ordered SrNiSn₀.₅Si₁.₅ [Cm, #8], +1.5% uniaxial strain along [100] / vdW-DF-C09 / theoretical band gap: 0.00 eV
Cu2HgSiS4 [I-4] / hybrid DFT (HSE06) / theoretical band gap: 2.01 eV
La₂CN₂O₂ [P3̄m1, #164] / DD-RSH-CAM / theoretical band gap: 5.99 eV
Cd4Te3S [Pmm2] / GW (G0W0@r2SCAN) / theoretical band gap: 1.56 eV
Al₃B₃P₄As₂ [P3m1, #156] / AM05+SOC / theoretical band gap: 0.19 eV
bismuthinite (bismuth(III) sulfide) / HSE06+D3(BJ) / theoretical band gap: 2.04 eV; vs experiment: band gap 1.29 eV (powder, diffuse reflectance)
AuInO2 [R-3m] / hybrid DFT (HSE06) / theoretical band gap: 1.06 eV
Cu3NbTe4 [I-42m] / hybrid DFT (HSE06) / theoretical band gap: 0.40 eV
ZrNiSn [P-62m] / hybrid DFT (HSE06) / theoretical band gap: 0.00 eV; vs experiment: ZrNiSn (F-43m): band gap 0.46 eV (activation of high-temperature resistivity)
potassium nickel phosphate (KNiPO₄) [Pna2₁, #33] / hybrid DFT (HSE06) / theoretical band gap: 4.72 eV
luzonite-type In₀.₂₅Ga₀.₇₅N / MN15-L / theoretical band gap: 1.29 eV; vs experiment: In0.25Ga0.75N (alloy, P63mc): band gap 2.55 eV (film, 105 nm, 295 K, optical transmission)
Cs2HgSn3S8 [P212121], on the r2SCAN+rVV10 structure / r2SCAN0 / theoretical band gap: 3.51 eV; vs experiment: band gap 2.72 eV (orthorhombic)
Sc5Bi4Se, (001) film, about 15 Å thick (on the ordered crystal's own axes), with As for the outermost Bi / hybrid DFT (HSE06) / theoretical band gap: 0.00 eV
BaNiSnGe₂ [Fmm2, #42] / DFT (r2SCAN) / theoretical band gap: 0.00 eV
Ru₅Pt₂Si₂Ge₂ [P3m1, #156], at 20 GPa / DFT (PBEsol) / theoretical band gap: 0.00 eV
AgCuZnSiSe₄ [I4̄, #82] / hybrid DFT (HSE06) / theoretical band gap: 1.47 eV
ordered Mg₀.₄Hg₀.₂Zn₀.₄S [I4̄m2, #119], at 1.5 GPa / DFT (r2SCAN) / theoretical band gap: 2.02 eV
MgMn₄Si₈O₂₂ [P1, #1] / hybrid DFT (HSE06) / theoretical band gap: 2.17 eV
FrIn3Cl8 [P-3m1] / hybrid DFT (HSE06) / theoretical band gap: 3.43 eV
Li2BeSiO4 [C2221] / hybrid DFT (HSE06) / theoretical band gap: 7.69 eV
Ga7P3As2Sb2 [R3m], +3.6% shear strain between [11-20] and [0001] / HISS / theoretical band gap: 0.68 eV
Mg₂MnTaN₄ [P2/m, #10] / hybrid DFT (HSE06) / theoretical band gap: 0.00 eV
ordered Ba₀.₅Sr₀.₅InCl₃ [R3, #146] / hybrid DFT (HSE06) / theoretical band gap: 3.99 eV
Pb₅Cu₂Se₆ [Cm, #8] / hybrid DFT (HSE06) / theoretical band gap: 1.01 eV